Cd₈S₅Te₃ (P3m1) / DFT (PBEsol) / lowest zone-center optical phonon frequency (negative if imaginary): 16.44 1/cm / mean κ_lat (T = 300 K): 2.597 W/(m·K) / basal-plane (⊥ c) lattice thermal conductivity at T = 300 K: 2.977 W/(m·K) / lattice thermal conductivity (κxx + κyy + κzz)/3 at 300 K with one isotope per element: 2.651 W/(m·K)
Ag3PO4 (P-3m1) / r2SCAN meta-GGA / volumetric mass density: 6.29 g/cm³ / formation energy with respect to competing phases: 13 meV atom⁻¹ / cohesion energy: 4.14 eV/atom [observed: Ag3PO4 (cubic, P-43n): density = 6.37 g/cm³ (298 K)]
Fe2B2O5 (P-1) / vdW-DF-cx / calculated band gap Eg: 0.24 eV [observed: band gap = 3.6 eV (absorption edge from diffuse reflectance)]
Ta₂CB (P-3m1) / DFT (PBEsol) / B0: 271 GPa
MgRh₂Al (P4/mmm) / r2SCAN meta-GGA / bandwidth of hyperbolic dispersion: 0.00 eV / mean imaginary part of the interband dielectric function from 800 to 2500 nm: 18
Ti₂IrPt (P4/mmm), 193Ir Mössbauer effect / r2SCAN meta-GGA / Ir Mössbauer shift δ (w.r.t. Ir metal): 1.14 mm/s
CaIn₂F₈ (C2/m) / HSE06 hybrid DFT / calculated minimum vertical gap between the valence and conduction bands: 6.91 eV / calculated band gap including spin-orbit coupling: 6.90 eV
SrTa2O6 (Pnma) / HSE06 hybrid DFT / calculated minimum vertical gap between the valence and conduction bands: 4.82 eV / volumetric mass density: 7.63 g/cm³ / formation energy with respect to competing phases: -28 meV atom⁻¹ [observed: band gap = 4.4 eV (orthorhombic)]